First-principles data

Crystal; Space group; Case; measured; Method; Remark; Result
GeB2S4; Cccm; -; -; DFT-r2SCAN; -; "effective electron mass in the c direction 0.70 m0; electron effective mass along the b axis 0.92 m0; electron effective mass along a 1.2 m0"
Hf₂PtS₆; P3̄m1, no. 164; -; -; MS0; doubtful: it includes the strain energy of another functional's geometry; formation energy per atom -1.23 eV atom⁻¹
film of titanium nitride (001) on Zr-terminated 211 MAX-structured zirconium tin carbide (0001); -; -; -; r2SCAN+rVV10; -; "work of separation 3.11 J/m²; work of adhesion (capped at twice the metal surface energy) 3.11 J/m²; θc 42 degrees; interfacial distance 2.38 Å"
Ba₂V₂O₇ (barium pyrovanadate); C2/m, no. 12; -; Ba2V2O7 (P-1): band gap 3.09 eV (powder, UV-visible absorption edge); DFT-HSE06; -; calculated electronic band gap 4.88 eV
Li₃PaU₂S₆; C2/m, no. 12; -; -; DFT-r2SCAN; -; volume per atom 20.7 Å^3/atom
Rb₅SbS₄Br₂; Amm2, no. 38; -; -; r2SCAN+rVV10; -; effective mass of electrons 1.40 m0
KNaLiI₃; P2₁/m, no. 11; -; -; r2SCAN+rVV10; -; "E_hull 25 meV per atom; crystal binding energy relative to isolated atoms 2.83 eV atom⁻¹; mass density 3.45 g cm⁻³; ΔHf (incl. SOC) -1.471 eV atom⁻¹"
LaAsP; P2₁/c, no. 14; -; -; DFT-HSE06; -; "calculated minimum direct band gap 1.24 eV; bandgap calculated with spin–orbit coupling (SOC) 0.31 eV"
Zr₂Ru; P4/mmm, no. 123; -; -; DFT-r2SCAN; -; "main component Vzz of the EFG tensor at Ru -0.56 ×10²¹ V/m²; Ru quadrupolar asymmetry parameter ηQ 0.00; Ru NQCC (absolute value) 6.27 MHz; maximum ruthenium nuclear quadrupole resonance (NQR) frequency 1.88 MHz"
C28H24O4S4; P-1; -; -; r2SCAN+rVV10 shifted to the HSE06 gap; -; "direct absorption edge (α = 1 μm⁻¹) 3.94 eV; calculated absorption edge offset above Eg 0.04 eV; direct absorption edge (α = 10 μm⁻¹) 4.06 eV; direct-transition absorption coefficient α(589 nm) 0.00 per μm; theoretical maximum power conversion efficiency of a 0.5 μm thick solar cell from direct absorption 0.1 %"
ThCr2Si2-type SrCo₂Si₂; I4/mmm, no. 139; +0.5% biaxial strain in the (001) plane; -; DFT-HSE06; without LO-TO splitting; highest-frequency Γ mode without LO–TO splitting 401 cm-1
Rb3Ag2FeF9; P-3m1; -; -; DFT-HSE06; -; calculated Eg (one spin channel) 3.47 eV
Mo2C; Pbcn; -; -; DFT-r2SCAN; -; "a-axis thermal pressure coefficient at 300 K 5.5 MPa/K; compressive thermal stress along b per unit temperature rise in a fixed cell at 300 K 4.0 MPa/K; c-axis thermal pressure coefficient at 300 K 4.7 MPa/K"
Mg₂ZnO₃(101̄1); P3̄m1, no. 164; a half layer of Zn termination above O; -; DFT-r2SCAN; -; "energy of the lowest unoccupied surface state below the CBM 1.13 eV; direction-averaged surface stress (tensile positive) 0.7 N/m"
Y₂MgCu₉; R3̄m, no. 166; -; -; DFT-r2SCAN; -; "ε″ (interband, 0.5 eV) 118; ε″ (interband, 0.75 eV) 92; ε″ (interband, 1 eV) 49; ε″ (interband, 1.25 eV) 32; ε″ (interband, 1.5 eV) 22; ε″ (interband, 2 eV) 15"
CrNiIr2; Pmmm; -; -; DFT-r2SCAN; -; "modulus of elasticity in shear 149 GPa; Young's modulus 374 GPa; lateral contraction ratio ν 0.25; mass density 15.9 g cm⁻³; bulk modulus of elasticity 253 GPa; universal anisotropy 0.54"
Y₃Mg₃Zn₂Ga; P6̄2m, no. 189; -; -; DFT-r2SCAN; -; B0 60 GPa
Ba₄Bi₃O₁₀; I4/mmm, no. 139; -; -; DFT-r2SCAN; -; formation energy per atom -2.08 eV atom⁻¹
ordered Ba₃BiSb₀.₅As₀.₅; P2₁/c, no. 14; -; -; r2SCAN+rVV10; -; E(VB) − E(VB−1) 0.00 eV
amorphous Ge₆Te₄₄S₅₀; -; -; -; r2SCAN+rVV10; a learned potential made the glass; ρ 4.16 g cm⁻³
MnSb4; Fmmm; -; -; DFT-PBEsol; -; calculated electronic band gap 0.00 eV
C₉H₅BrO₂; P2₁, no. 4; -; -; r2SCAN+rVV10; -; "electron occupation of the 2p subshell per carbon atom 2.7; band center ε_2p − E_VBM of occupied C states -5.00 eV; electron occupation of the 1s subshell per hydrogen atom 0.7; band center ε_1s − E_VBM of occupied H states -5.93 eV; electron occupation of the 2p subshell per oxygen atom 4.4; band center ε_2p − E_VBM of occupied O states -3.85 eV"
Y₃IrAl₃SnGe; P6̄, no. 174; -; -; DFT-r2SCAN; -; "CIE L* 75; CIELAB a* 0.00; yellowness (b*) 0.00; C* (CIELAB color) 0.00"
Co6Pt2Si; Cmcm; -; -; DFT-r2SCAN; -; "largest local moment 1.98 Bohr magnetons; spontaneous magnetization 1.23 T; absolute DOS spin polarization at EF 53 %"